compound & space group & functional & result & experiment \\
\hline
CuYSb2 & P4/nmm, No. 129 & r2SCAN & plasma frequency along the a axis 6.0 eV; plasma energy along the c axis 2.2 eV & - \\
MgZn2-type Re2Zr & - & PBEsol with spin–orbit coupling & Drude plasma energy 3.3 eV; rms electron speed at EF 0.27 ×10⁶ m/s; DOS at EF summed over both spin channels 0.98 per eV per atom; λ 0.88; transport EPC parameter 0.91; energy below which phonons contribute 50% of the transport coupling constant λtr 15 meV & electron–phonon coupling constant 0.7 (hexagonal MgZn2-type C14 Laves phase, ceramic, by McMillan's formula, specific heat with McMillan formula) \\
Zr3ZnN & Cmcm & r2SCAN & Drude plasma energy 3.3 eV; rms electron speed at EF 0.32 ×10⁶ m/s; DOS at EF summed over both spin channels 0.69 per eV per atom; λ 0.52; transport EPC parameter 0.56; energy below which phonons contribute 50% of the transport coupling constant λtr 18 meV & - \\
Cu6Ca2P5 & I4/mmm, No. 139 & r2SCAN & Drude plasma energy 3.1 eV; rms electron speed at EF 0.55 ×10⁶ m/s; DOS at EF summed over both spin channels 0.17 per eV per atom; λ 0.50; transport EPC parameter 0.41; energy below which phonons contribute 50% of the transport coupling constant λtr 9.3 meV & - \\
TbSnGe & Cmcm & r2SCAN & Drude plasma energy 5.3 eV; rms electron speed at EF 0.78 ×10⁶ m/s; DOS at EF summed over both spin channels 0.41 per eV per atom; λ 0.48; transport EPC parameter 0.47; energy below which phonons contribute 50% of the transport coupling constant λtr 13 meV & - \\